Computed values

Calculations on Zr3Zn2Al4 in C2/m with DFT-r2SCAN yield an energy above the ground-state hull of 40 meV/atom, a cohesive energy per atom of 4.34 eV atom⁻¹, a density of states at the Fermi level of 0.29 per eV per atom, a bare electronic specific heat coefficient γ of 6.12 mJ/(mol K²) and a density of 5.37 g cm⁻³.
With PBEsol+DMFT, we obtain for a Ti$_{2}$Ru$_{3}$Al(101) slab in P4/mmm (t$_{film}$ = 8.6 Å) an electronic heat capacity coefficient of 6.714 mJ/(mol K²).
Calculations on Ba$_{7}$Al(BO$_{3}$)$_{6}$ in R$\bar{3}$ with DFT-r2SCAN yield a Cv (T = 50 K) of 144 J/(mol K), a Cv (T = 100 K) of 298 J/(mol K), a Cv (T = 200 K) of 464 J/(mol K), a Cv (T = 298 K) of 560 J/(mol K), a Cv (T = 600 K) of 701 J/(mol K) and a Cv (T = 1000 K) of 758 J/(mol K).
Calculations on Hf2CoAl3 in P63/mmc with DFT-r2SCAN yield an energy above the ground-state hull of 0.0 meV/atom, a cohesive energy per atom of 5.23 eV atom⁻¹, a density of states at the Fermi level of 0.50 per eV per atom, a bare electronic specific heat coefficient γ of 7.02 mJ/(mol K²), a density of 8.53 g cm⁻³ and a ΔH$_{f}$ (incl. SOC) of -0.524 eV atom⁻¹.
Calculations on BiZrS$_{2}$ in C2/c with DFT-r2SCAN yield an energy above the ground-state hull of 115 meV/atom, a cohesive energy per atom of 4.70 eV atom⁻¹, a density of states at the Fermi level of 0.47 per eV per atom, a bare electronic specific heat coefficient γ of 4.40 mJ/(mol K²), a density of 6.16 g cm⁻³ and a ΔH$_{f}$ (incl. SOC) of -1.248 eV atom⁻¹.
Calculations on wolframite-type GaTaO4 in P2/c with DFT-r2SCAN yield an equilibrium volume at room temperature of 10.69 Å³/atom, a density ρ at room temperature of 8.15 g cm⁻³, a static-lattice bulk modulus of 222 GPa, an incompressibility at 0 K of 217 GPa, an incompressibility at room temperature of 215 GPa and an isobaric heat capacity at room temperature of 111.6 J/(mol K).
With DFT-r2SCAN, we obtain for Sc$_{8}$Te$_{3}$ in C2/m an energy above the ground-state hull of 0.0 meV/atom, a cohesive energy per atom of 4.31 eV atom⁻¹, a density of states at the Fermi level of 0.69 per eV per atom, a bare electronic specific heat coefficient γ of 17.9 mJ/(mol K²), a density of 4.66 g cm⁻³ and a ΔH$_{f}$ (incl. SOC) of -0.756 eV atom⁻¹.
With PET-OMAD-S (machine-learned potential), we obtain for hcp Ru in P63/mmc a frequency of the lowest Γ-point optical mode (negative values denote imaginary frequencies) of 207.0 cm⁻¹, a mean coefficient of linear thermal expansion at room temperature of 5.767 ×10⁻⁶ K⁻¹, an α$_{⊥c}$(300 K) of 3.927 ×10⁻⁶ K⁻¹, a c-axis coefficient of thermal expansion (CTE) at room temperature of 9.448 ×10⁻⁶ K⁻¹, a Grüneisen γ(300 K) of 1.966 and a C$_{p}$ at room temperature of 23.18 J/(mol K). In experiments on Ru (P63/mmc), the linear thermal expansion coefficient is 6.4 10⁻⁶/K (polycrystal, 298 K, CRC Handbook value), the linear thermal expansion coefficient is 6.7 10⁻⁶/K (hcp, in the basal plane, 300 K), the linear thermal expansion coefficient is 8.8 10⁻⁶/K (hexagonal, along c, 323 K) and the heat capacity is 24.1 J/(mol K) (hexagonal, 298 K).
Calculations on ordered BaIn$_{0.5}$Ga$_{0.5}$ in P4/mmm with DFT-r2SCAN yield an energy above the ground-state hull of 89 meV/atom, a cohesive energy per atom of 2.77 eV atom⁻¹, a density of states at the Fermi level of 0.07 per eV per atom, a bare electronic specific heat coefficient γ of 0.32 mJ/(mol K²) and a density of 5.16 g cm⁻³.
With PBEsol, harmonic, at constant volume, we obtain for orthorhombic LaInO3 in Pnma (element: O) a constant-volume heat capacity at 298 K (PBEsol, harmonic approximation) of 105.0 J/(mol K).
Calculations on Ce3Tb5N8 in R-3m with DFT-r2SCAN yield an energy above the ground-state hull of 8 meV/atom, a density of states at the Fermi level of 0.38 per eV per atom, a bare electronic specific heat coefficient γ of 14.4 mJ/(mol K²), a density of 8.93 g cm⁻³ and a M$_{tot}$ (excl. Tb 4f) of 0.00 μB per formula unit.
With r2SCAN+rVV10, we obtain for Cu2CdGeTe3S in Cm a Cv (T = 50 K) of 81.6 J/(mol K), a Cv (T = 100 K) of 141.6 J/(mol K), a Cv (T = 200 K) of 180.0 J/(mol K), a Cv (T = 298 K) of 190.4 J/(mol K), a Cv (T = 600 K) of 196.8 J/(mol K) and a Cv (T = 1000 K) of 198.4 J/(mol K).
With DFT-r2SCAN, we obtain for ThCr2Si2-type SmIr$_{2}$Si$_{2}$ (remark: 4f levels left out) an energy above the ground-state hull of 0.0 meV/atom, a density of states at the Fermi level of 0.38 per eV per atom, a bare electronic specific heat coefficient γ of 4.50 mJ/(mol K²), a density of 11.71 g cm⁻³ and a ΔH$_{f}$ (incl. SOC) of -1.154 eV atom⁻¹.
With DFT-r2SCAN, we obtain for PtPd in Pmmn a frequency of the lowest Γ-point optical mode (negative values denote imaginary frequencies) of 80.68 cm⁻¹, a mean coefficient of linear thermal expansion at room temperature of 10.19 ×10⁻⁶ K⁻¹, a Grüneisen γ(300 K) of 2.530, a C$_{p}$ at room temperature of 51.60 J/(mol K) and an entropy at 298.15 K of 78.76 J/(mol K).
With DFT-r2SCAN, we obtain for BaRu$_{3}$Ge$_{6}$ in Cmcm an energy above the ground-state hull of 84 meV/atom, a cohesive energy per atom of 4.76 eV atom⁻¹, a density of states at the Fermi level of 0.35 per eV per atom, a bare electronic specific heat coefficient γ of 8.2 mJ/(mol K²) and a density of 7.35 g cm⁻³.
Calculations on SbVS$_{4}$ in C2/m with PBEsol+DMFT yield an electronic heat capacity coefficient of 29.988 mJ/(mol K²).
Calculations on RuN$_{2}$ in Pnnm with DFT-r2SCAN yield a Cv (T = 50 K) of 4.2 J/(mol K), a Cv (T = 100 K) of 16.2 J/(mol K), a Cv (T = 200 K) of 36.3 J/(mol K), a Cv (T = 298 K) of 49.8 J/(mol K), a Cv (T = 600 K) of 66.0 J/(mol K) and a Cv (T = 1000 K) of 71.4 J/(mol K).
With DFT-r2SCAN, we obtain for TlAs$_{2}$O$_{6}$ in P$\bar{3}$1m a vibrational entropy at 50 K of 19.8 J/(mol K), a vibrational entropy at 100 K of 49.5 J/(mol K), a vibrational entropy at 200 K of 110.7 J/(mol K), a vibrational entropy at 298 K of 166.5 J/(mol K), a vibrational entropy at 600 K of 295.2 J/(mol K) and a vibrational entropy at 1000 K of 402.3 J/(mol K).
With PBEsol+DMFT, we obtain for Ti$_{2}$GaZn$_{3}$ in R$\bar{3}$m an electronic heat capacity coefficient of 18.078 mJ/(mol K²).
With PBEsol+DMFT, we obtain for ZrVSn in P4/nmm an electronic heat capacity coefficient of 4.788 mJ/(mol K²).
Calculations on TaMoCN in Pmn2$_{1}$ with PBEsol+DMFT yield an electronic heat capacity coefficient of 4.504 mJ/(mol K²).
Calculations on Sc$_{7}$Pt$_{2}$S$_{2}$ in Imm2 with DFT-r2SCAN yield an energy above the ground-state hull of 33 meV/atom, a cohesive energy per atom of 5.44 eV atom⁻¹, a density of states at the Fermi level of 0.74 per eV per atom, a bare electronic specific heat coefficient γ of 19.1 mJ/(mol K²), a density of 5.89 g cm⁻³ and a ΔH$_{f}$ (incl. SOC) of -1.312 eV atom⁻¹.
With DFT-r2SCAN, we obtain for NdFe4B4 in P42/n an energy above the ground-state hull of 87 meV/atom, a density of states at the Fermi level of 0.42 per eV per atom, a bare electronic specific heat coefficient γ of 8.91 mJ/(mol K²), a density of 6.98 g cm⁻³ and a net magnetic moment excluding 4f moments of 0.00 μB per formula unit.
Calculations on amorphous silicon zirconium boron oxynitride (Zr/(Si+Zr+B) = 0.24, B/(Si+Zr+B) = 0.07, N/(N+O) = 0.5) with r2SCAN+rVV10 (remark: a learned potential made the glass) yield a vibrational entropy at 300 K of 1.59 k_B per atom and a ZPE of 101 meV/atom.
Calculations on Ti5InGa2 in I4/mcm with DFT-r2SCAN yield an energy above the ground-state hull of 66 meV/atom, a cohesive energy per atom of 4.29 eV atom⁻¹, a density of states at the Fermi level of 0.53 per eV per atom, a bare electronic specific heat coefficient γ of 10.08 mJ/(mol K²) and a density of 5.87 g cm⁻³.
With DFT-r2SCAN, we obtain for Pa2Ir6B in Fm-3m an energy above the ground-state hull of 0.0 meV/atom, a cohesive energy per atom of 7.70 eV atom⁻¹, a density of states at the Fermi level of 0.47 per eV per atom, a bare electronic specific heat coefficient γ of 9.99 mJ/(mol K²), a density of 18.99 g cm⁻³ and a ΔH$_{f}$ (incl. SOC) of -0.854 eV atom⁻¹.
Calculations on a-Si$_{0.85}$Sr$_{0.15}$O$_{1.85}$ with r2SCAN+rVV10 (remark: a learned potential made the glass) yield a vibrational entropy at 300 K of 1.89 k_B per atom and a ZPE of 98.5 meV/atom.
Calculations on AgMnAtO$_{6}$ in P312 with DFT-r2SCAN yield an energy above the ground-state hull of 140 meV/atom, a density of states at the Fermi level of 0.17 per eV per atom, a bare electronic specific heat coefficient γ of 3.60 mJ/(mol K²), a density of 6.75 g cm⁻³ and a ΔH$_{f}$ (incl. SOC) of -0.648 eV atom⁻¹.
With DFT-r2SCAN, we obtain for EuMgGe in Pnma an energy above the ground-state hull of 0.0 meV/atom, a cohesive energy per atom of 3.25 eV atom⁻¹, a density of states at the Fermi level of 0.41 per eV per atom, a bare electronic specific heat coefficient γ of 2.88 mJ/(mol K²) and a density of 5.67 g cm⁻³.
With DFT-r2SCAN, we obtain for B32 NaTl an energy above the ground-state hull of 0.0 meV/atom, a cohesive energy per atom of 1.75 eV atom⁻¹, a density of states at the Fermi level of 0.26 per eV per atom, a bare electronic specific heat coefficient γ of 1.24 mJ/(mol K²), a density of 7.19 g cm⁻³ and a ΔH$_{f}$ (incl. SOC) of -0.212 eV atom⁻¹. In the lab, NaTl (Fd-3m) shows a formation enthalpy of -33.08 kJ/mol (298 K).
Calculations on Cu$_{3}$Te$_{2}$S in Cmcm with DFT-r2SCAN yield an energy above the ground-state hull of 12 meV/atom, a cohesive energy per atom of 3.34 eV atom⁻¹, a density of states at the Fermi level of 0.32 per eV per atom, a bare electronic specific heat coefficient γ of 4.50 mJ/(mol K²), a density of 6.16 g cm⁻³ and a ΔH$_{f}$ (incl. SOC) of -0.142 eV atom⁻¹.
Calculations on BaInSn6 in Amm2 with DFT-r2SCAN yield an energy above the ground-state hull of 118 meV/atom, a cohesive energy per atom of 3.16 eV atom⁻¹, a density of states at the Fermi level of 0.44 per eV per atom, a bare electronic specific heat coefficient γ of 8.24 mJ/(mol K²), a density of 6.58 g cm⁻³ and a ΔH$_{f}$ (incl. SOC) of -0.158 eV atom⁻¹.